{"formula": "ScSe8Ti4", "sg": "C2", "xc": "a learned potential, at 300 K with vibrations, on a structure that the potential relaxed and DFT didn't", "volume at 300 K from a machine-learned potential including vibrational effects [Å³ per atom]": 21.41}
{"formula": "Li2O2 (lithium peroxide)", "sg": "C2/m", "xc": "a learned potential, at 300 K with vibrations, on a structure that the potential relaxed and DFT didn't", "volume at 300 K from a machine-learned potential including vibrational effects [Å³ per atom]": 8.99, "measured": "Li2O2 (P63/mmc): volume 8.47 Å³/atom (diffraction)"}